First-principles data

When Na₂NiAlO₄ in P2/m is calculated with r2SCAN+U (remark: the magnetic order is undecided), the site magnetic moment (max.) is 0.99 μ_B, the μ0M is 0.15 T and the energy by which FM order is favored over the best competing order is 0.0 meV per magnetic atom.
We ran r²SCAN on Co₂Rh₂CuB₂ in Cmmm (remark: the magnetic order is undecided) and found that its site magnetic moment (max.) is 0.93 μ_B, its μ0M is 0.00 T, its absolute DOS spin polarization at EF is 0.0 % and its energy by which FM order is favored over the best competing order is -1 meV per magnetic atom.
We ran PBEsol on ScVH₆ in P4/mmm (remark: the magnetic order is undecided) and found that its site magnetic moment (max.) is 0.24 μ_B, its μ0M is 0.09 T, its absolute DOS spin polarization at EF is 12 % and its energy by which FM order is favored over the best competing order is 3 meV per magnetic atom.
When MnAl2Te4 in I-42m is calculated with r2SCANh, the site magnetic moment (max.) is 4.46 μ_B and the μ0M is 0.00 T.
We ran r²SCAN on NaCrO2 in I-4 and found that its site magnetic moment (max.) is 2.86 μ_B, its μ0M is 0.70 T and its energy by which FM order is favored over the best competing order is 11 meV per magnetic atom.
When Zn₂FeTaO₆ in R3 is calculated with r2SCAN+U, the site magnetic moment (max.) is 3.99 μ_B, the μ0M is 0.00 T and the energy by which FM order is favored over the best competing order is -9 meV per magnetic atom.
When RbCoO₂ in Ima2 is calculated with r2SCAN+rVV10, the site magnetic moment (max.) is 2.53 μ_B, the μ0M is 0.00 T and the energy by which FM order is favored over the best competing order is -251.4 meV per magnetic atom.
We ran r²SCAN on Ca2MnAs2 in Cmc21 and found that its site magnetic moment (max.) is 4.04 μ_B, its μ0M is 0.00 T and its energy by which FM order is favored over the best competing order is -113.3 meV per magnetic atom.
We ran r²SCAN on Fe₃CoB₂ in Cmmm and found that its site magnetic moment (max.) is 2.44 μ_B, its μ0M is 1.79 T, its absolute DOS spin polarization at EF is 62 % and its energy by which FM order is favored over the best competing order is 81.1 meV per magnetic atom.
We ran r2SCAN+U+rVV10 on MnB₂O₄ in I4̄ and found that its site magnetic moment (max.) is 4.17 μ_B, its μ0M is 0.00 T and its energy by which FM order is favored over the best competing order is -15 meV per magnetic atom.
When erbium ferroborate in R32 is calculated with r2SCAN+U (remark: 4f moments left out), the site magnetic moment (max.) is 4.04 μ_B, the μ0M is 0.00 T and the energy by which FM order is favored over the best competing order is -25 meV per magnetic atom.
We ran r2SCAN+U+rVV10 on Bi2MnGaO6 in Cm and found that its site magnetic moment (max.) is 3.29 μ_B, its μ0M is 0.36 T and its energy by which FM order is favored over the best competing order is 9.1 meV per magnetic atom.
We ran r²SCAN on Zr₂Mn₃Be in R3̄m and found that its site magnetic moment (max.) is 3.28 μ_B, its μ0M is 0.00 T, its absolute DOS spin polarization at EF is 0.0 % and its energy by which FM order is favored over the best competing order is -59.5 meV per magnetic atom.
When Li₁₁Co₂N₇ in P1 is calculated with r²SCAN, the site magnetic moment (max.) is 0.06 μ_B, the μ0M is 0.00 T and the energy by which FM order is favored over the best competing order is 1 meV per magnetic atom.
We ran r2SCAN+U+rVV10 on WOCl3 in C2 and found that its site magnetic moment (max.) is 0.40 μ_B, its μ0M is 0.00 T and its energy by which FM order is favored over the best competing order is -3 meV per magnetic atom.
When Li₂CoF₄ in Cmmm is calculated with r2SCAN+U (remark: the magnetic order is undecided), the site magnetic moment (max.) is 2.62 μ_B, the μ0M is 0.48 T and the energy by which FM order is favored over the best competing order is 0.0 meV per magnetic atom.
We ran r²SCAN on Cs₅Ni₄O₉ in Imm2 and found that its site magnetic moment (max.) is 0.89 μ_B, its μ0M is 0.00 T and its energy by which FM order is favored over the best competing order is -3 meV per magnetic atom.
We ran r²SCAN on Co₆H in R3̄ and found that its site magnetic moment (max.) is 1.79 μ_B, its μ0M is 1.85 T and its absolute DOS spin polarization at EF is 60 %.
When Gd2AgAu2 in I4mm is calculated with r²SCAN, the site magnetic moment (max.) is 7.17 μ_B, the μ0M is 0.00 T, the absolute DOS spin polarization at EF is 0.0 % and the energy by which FM order is favored over the best competing order is -17 meV per magnetic atom.
When Mn₄Pt₉Au₃ in Pm3̄m is calculated with r²SCAN, the site magnetic moment (max.) is 4.11 μ_B, the μ0M is 0.85 T, the absolute DOS spin polarization at EF is 7 % and the energy by which FM order is favored over the best competing order is 27 meV per magnetic atom.
When KMnBr2Cl2 in R-3 is calculated with PBE, the site magnetic moment (max.) is 3.50 μ_B, the μ0M is 0.25 T and the energy by which FM order is favored over the best competing order is 13 meV per magnetic atom.
When RbFeF₅ in Cm is calculated with r2SCAN+U (remark: the magnetic order is undecided), the site magnetic moment (max.) is 3.17 μ_B, the μ0M is 0.38 T and the energy by which FM order is favored over the best competing order is 0.0 meV per magnetic atom.
We ran PBE on perovskite dysprosium orthochromite (remark: 4f moments left out) and found that its site magnetic moment (max.) is 2.25 μ_B, its μ0M is 0.00 T and its energy by which FM order is favored over the best competing order is -43 meV per magnetic atom. Experiment gives it an ordered moment of 9.6 μB (for Dy, 1.5 K).
We ran r2SCAN+U on MnTcO₃ in R3̄ and found that its site magnetic moment (max.) is 4.06 μ_B, its μ0M is 0.41 T and its energy by which FM order is favored over the best competing order is -173.7 meV per magnetic atom.
We ran r²SCAN on Li5V3O8 in R-3m and found that its site magnetic moment (max.) is 1.07 μ_B, its μ0M is 0.00 T and its energy by which FM order is favored over the best competing order is -32 meV per magnetic atom.
When double perovskite bismuth iron chromium oxide is calculated with r²SCAN, the site magnetic moment (max.) is 3.81 μ_B, the μ0M is 0.19 T and the energy by which FM order is favored over the best competing order is -58 meV per magnetic atom.
We ran r²SCAN on high-temperature trivanadium pentoxide in C2/c and found that its site magnetic moment (max.) is 1.43 μ_B, its μ0M is 0.72 T, its absolute DOS spin polarization at EF is 100 % and its energy by which FM order is favored over the best competing order is 48 meV per magnetic atom. Experiment gives V3O5 (P2/c) an ordered moment of 1.05 μB (for V, 1.5 K, neutron powder diffraction).
We ran r²SCAN on vanadium trifluoride in P4₂/mnm and found that its site magnetic moment (max.) is 1.50 μ_B, its μ0M is 0.00 T and its energy by which FM order is favored over the best competing order is -49 meV per magnetic atom.
We ran r²SCAN on Mn2Co2B in Ibam and found that its site magnetic moment (max.) is 3.40 μ_B, its μ0M is 0.00 T, its absolute DOS spin polarization at EF is 0.0 % and its energy by which FM order is favored over the best competing order is -8 meV per magnetic atom.
We ran r2SCAN+U on CuFe3Ti4O12 in Im-3 and found that its site magnetic moment (max.) is 3.87 μ_B, its μ0M is 0.00 T and its energy by which FM order is favored over the best competing order is -12 meV per magnetic atom.
When HfNi₄Sn in F4̄3m is calculated with r²SCAN (remark: the magnetic order is undecided), the site magnetic moment (max.) is 0.15 μ_B, the μ0M is 0.06 T, the absolute DOS spin polarization at EF is 28 % and the energy by which FM order is favored over the best competing order is 2 meV per magnetic atom.
We ran r²SCAN on Na₈Sr₃MgNi₄F₂₄ in P1 (remark: the magnetic order is undecided) and found that its site magnetic moment (max.) is 1.70 μ_B, its μ0M is 0.09 T and its energy by which FM order is favored over the best competing order is -27 meV per magnetic atom.